Calculated properties

r²SCAN+U run on alpha-LiFe5O8 finished: Cv (T = 50 K) = 21 J/(mol K), Cv (T = 100 K) = 88 J/(mol K), Cv (T = 200 K) = 204 J/(mol K), Cv (T = 298 K) = 265 J/(mol K), Cv (T = 600 K) = 323 J/(mol K), Cv (T = 1000 K) = 340 J/(mol K)
r2SCAN meta-GGA run on Fe3Ge4 (C2/m) finished: ΔE_hull = 89 meV/atom, E_coh per atom = 4.17 eV/atom, D(EF) = 0.37 per eV per atom, bare linear specific-heat coefficient γb = 6.09 mJ/(mol K²), ρ = 7.30 g/cm³
r2SCAN meta-GGA run on SrPtAu11 (C2/m) finished: ΔE_hull = 12 meV/atom, E_coh per atom = 3.70 eV/atom, D(EF) = 0.27 per eV per atom, bare linear specific-heat coefficient γb = 8.2 mJ/(mol K²), ρ = 16.29 g/cm³, formation energy with SOC = -0.222 eV/atom
r2SCAN meta-GGA run on Ca2PtP2 (C2/m) finished: ΔE_hull = 57 meV/atom, E_coh per atom = 4.55 eV/atom, D(EF) = 0.27 per eV per atom, bare linear specific-heat coefficient γb = 3.15 mJ/(mol K²), ρ = 5.31 g/cm³, formation energy with SOC = -1.222 eV/atom
r2SCAN meta-GGA run on VMnRuRh (F-43m) finished: ΔE_hull = 40 meV/atom, E_coh per atom = 5.28 eV/atom, D(EF) = 0.25 per eV per atom, bare linear specific-heat coefficient γb = 2.32 mJ/(mol K²), ρ = 9.45 g/cm³
r2SCAN meta-GGA run on Mg2HfPd3 (Cmmm) finished: ΔE_hull = 17 meV/atom, E_coh per atom = 4.38 eV/atom, D(EF) = 0.41 per eV per atom, bare linear specific-heat coefficient γb = 5.82 mJ/(mol K²), ρ = 9.01 g/cm³, formation energy with SOC = -0.702 eV/atom
r2SCAN meta-GGA run on TaWMo (Fmm2) finished: ΔE_hull = 83 meV/atom, E_coh per atom = 7.26 eV/atom, D(EF) = 0.45 per eV per atom, bare linear specific-heat coefficient γb = 3.21 mJ/(mol K²), ρ = 15.55 g/cm³, formation energy with SOC = -0.079 eV/atom
PBEsol+DMFT run on L12 CoPt3, +2% (110) biaxial strain finished: electronic specific heat coefficient = 80.64 mJ/(mol K²)
r2SCAN meta-GGA run on Hf2Ni2Pt (P4/mbm) finished: ΔE_hull = 35 meV/atom, E_coh per atom = 6.30 eV/atom, D(EF) = 0.72 per eV per atom, bare linear specific-heat coefficient γb = 8.45 mJ/(mol K²), ρ = 14.47 g/cm³, formation energy with SOC = -0.756 eV/atom
PBEsol+DMFT run on YRhBi2 (P4/nmm) finished: electronic specific heat coefficient = 7.596 mJ/(mol K²)
PBEsol+DMFT run on MoP (Fm-3m) finished: electronic specific heat coefficient = 7.960 mJ/(mol K²) [experimental value: MoP (P-6m2): Sommerfeld coefficient 2.38 mJ/(mol K²) (from the heat capacity, on a single crystal)]
PBEsol+DMFT run on TaFeCoSi (F-43m) finished: electronic specific heat coefficient = 27.796 mJ/(mol K²)
r2SCAN meta-GGA run on TaNi4Au (F-43m) finished: ΔE_hull = 0.0 meV/atom, E_coh per atom = 5.24 eV/atom, D(EF) = 0.66 per eV per atom, bare linear specific-heat coefficient γb = 9.42 mJ/(mol K²), ρ = 13.72 g/cm³, formation energy with SOC = -0.247 eV/atom
r2SCAN meta-GGA run on Y2Th (R-3m) finished: ΔE_hull = 8 meV/atom, E_coh per atom = 4.72 eV/atom, D(EF) = 1.12 per eV per atom, bare linear specific-heat coefficient γb = 7.89 mJ/(mol K²), ρ = 6.99 g/cm³, formation energy with SOC = 0.006 eV/atom
r2SCAN meta-GGA run on CuZnSb (F-43m) finished: ΔE_hull = 61 meV/atom, E_coh per atom = 2.67 eV/atom, D(EF) = 0.25 per eV per atom, bare linear specific-heat coefficient γb = 1.80 mJ/(mol K²), ρ = 7.51 g/cm³, formation energy with SOC = -0.029 eV/atom
r2SCAN meta-GGA run on Ni12AgSb3 (P4/mmm) finished: ΔE_hull = 84 meV/atom, E_coh per atom = 4.16 eV/atom, D(EF) = 0.49 per eV per atom, bare linear specific-heat coefficient γb = 18.7 mJ/(mol K²), ρ = 9.80 g/cm³, formation energy with SOC = -0.009 eV/atom